First-principles data

DD-RSH-CAM run on orthorhombic magnesium germanium nitride (space group Pna21) finished: calculated fundamental gap at the DD-RSH-CAM level = 4.89 eV [measured: MgGeN2 (Pna21): band gap 4.28 eV (film, optical transmittance)]
DD-RSH-CAM run on corundum-type Ta2Mg4O9 finished: calculated fundamental gap at the DD-RSH-CAM level = 7.67 eV